First-principles data

Q: What does r2SCAN meta-GGA give for Hf2TiRh4As4 (space group #6)?
A: The E_f is -0.88 eV/atom.

Q: What does r2SCAN+U give for CaV2O5 (space group Pmmn) (at 600 K)?
A: The κ_lat is 3.4 W m⁻¹ K⁻¹, the lattice thermal conductivity κ_pure of isotopically pure material is 3.4 W m⁻¹ K⁻¹, the lattice thermal conductivity κL for 100 nm grains is 3.0 W m⁻¹ K⁻¹, the phonon thermal diffusivity is 1.1 mm²/s, the CV per unit volume is 3.02 MJ/(m³ K) and the anharmonic phonon linewidth as a percentage of phonon frequency (weighted by heat capacity) is 3.5.

Task: estimate the r2SCAN+rVV10 result for K4La6OsI14 (space group P4/mnc).
Answer: E_f -1.57 eV/atom

Task: estimate the PBEsol+D3 result for C7H9NO6S (space group #2).
Answer: computed bandgap 3.29 eV

Q: What does r2SCAN meta-GGA give for InPO4·H2O (space group P-1)?
A: The r.m.s. amplitude of vibration of indium parallel to the a axis at 298 K is 0.074 Å, the rms vibrational amplitude of In in the b direction at 298 K is 0.077 Å, the √⟨u_c²⟩ of In at 298 K is 0.074 Å, the r.m.s. amplitude of vibration of hydrogen parallel to the a axis at 298 K is 0.141 Å, the rms vibrational amplitude of H in the b direction at 298 K is 0.139 Å and the √⟨u_c²⟩ of H at 298 K is 0.217 Å.

Q: What does an optimally tuned hybrid with spin-orbit coupling give for GaTi2VO8 (space group Cmce)?
A: The computed bandgap is 2.71 eV.

Q: What does r2SCAN meta-GGA give for Mg3Ga (space group #221)?
A: The lowest principal resistivity ρ_min at room temperature (phonon scattering only) is 8.10 μΩ cm.

Task: estimate the r2SCAN meta-GGA result for Cs2MgCoAg2S4 (space group #21).
Answer: total magnetic moment per atom 0.30 Bohr magnetons per atom

Q: What does r2SCAN meta-GGA give for Ag6ScF12 (space group #148)?
A: The B0 is 65 GPa.

Q: What does r2SCAN meta-GGA give for tetragonal YPO4?
A: The mass density is 4.253 g/cm3, the mean nearest-neighbour distance is 1.670 Å, the cell length a is 6.904 Å, the c lattice constant is 6.026 Å and the average nearest-neighbor distance at the 8-coordinate Y site is 2.346 Å.
As measured, YPO4 (I41/amd) has a density of 4.307 g/cm³ (xenotime (zircon type), 299 K, X-ray diffraction) and a = 6.878, c = 6.036 Å (xenotime).

Q: What does HSE06 hybrid DFT give for gadolinium orthoferrite (GdFeO3)?
A: The largest absolute integrated magnetization in any Gd atomic sphere is 6.87 μB and the largest absolute integrated magnetization in any Fe atomic sphere is 3.98 μB.

Q: What does r2SCAN meta-GGA give for Zn5S4Se (space group R3m)?
A: The min. optical phonon freq. at Γ (imag. as negative) is 44.48 cm^-1.

Task: estimate the r2SCAN meta-GGA result for Sc2Ni2Zn (space group #15).
Answer: ρλ figure of merit along the worst transport axis 22.5 ×10⁻¹⁶ Ω m²

Q: What does r2SCAN meta-GGA give for La2MgPd3As4 (space group P-4m2)?
A: The La 5d partial density of states at the Fermi level per eV per La atom is 0.32, the La 4f partial density of states at the Fermi level per eV per La atom is 0.11, the Pd 4d partial density of states at the Fermi level per eV per Pd atom is 0.35, the As 4s partial density of states at the Fermi level per eV per As atom is 0.041 and the As 4p partial density of states at the Fermi level per eV per As atom is 0.38.

Task: estimate the r2SCAN+rVV10 result for C2/m Al2O3(100) on Cmcm DyCl3(001).
Answer: ideal work of separation 0.22 J m⁻², shortest interfacial contact distance 2.90 Å and interface dipole (ID) 0.12 eV

Q: What does r2SCAN+rVV10 give for Sr9Sb3N2 (space group #164)?
A: The density of states at the Fermi level is 0.19 per eV per atom.

Task: estimate the vdW-DF2 result for a neutral selenium-on-gallium antisite (site 1 of 4) in ordered GaTe0.25Se0.75 (space group #11) (supercell of 32 atoms).
Answer: total magnetization of the cell 0.997 μB and highest spin moment of any atom 0.308 μB

Task: estimate the r2SCAN+rVV10 result for YVO4(100) (I4_1/amd) with a CdCN2(11-20) (R-3m) overlayer.
Answer: ideal work of separation 0.63 J m⁻², shortest interfacial contact distance 2.16 Å and interface dipole (ID) -0.92 eV

Task: estimate the GGA-PBEsol result for NaCrSe2 (space group #164) (external pressure of 1.5 GPa).
Answer: total magnetic moment per atom 0.75 Bohr magnetons per atom
In the lab, NaCrSe2 (R-3m) at ambient pressure shows a saturation moment per atom of 0.75 μB (single crystal, in a saturating field, 2 K, SQUID magnetometry).

Task: estimate the HSE06 hybrid DFT result for BaIn2P2 (space group #194) (remark: doubtful: it includes the strain energy of another functional's geometry).
Answer: E_f -0.70 eV/atom

Task: estimate the r2SCAN+rVV10 result for Mo3Te4Se2 (space group #156).
Answer: E_f -0.42 eV/atom

Q: What does r2SCAN meta-GGA give for RhAu2Zn8 (space group #12)?
A: The computed fundamental gap including spin–orbit effects is 0.00 eV.

Q: What does r2SCAN meta-GGA give for CsCoS2 (space group #71) (uniaxially strained by -3.6% along [001], zero transverse strain) (remark: without LO-TO splitting)?
A: The highest optical phonon frequency at Γ is 400 cm^-1.

Task: estimate the r2SCAN+rVV10 result for Hg3PuO2F6 (space group Cmmm).
Answer: electron occupation of the 2p subshell per oxygen atom 5.1, VBM-referenced center of mass of the occupied O 2p partial DOS -2.69 eV, electron occupation of the 2p subshell per fluorine atom 5.5 and VBM-referenced center of mass of the occupied F 2p partial DOS -3.80 eV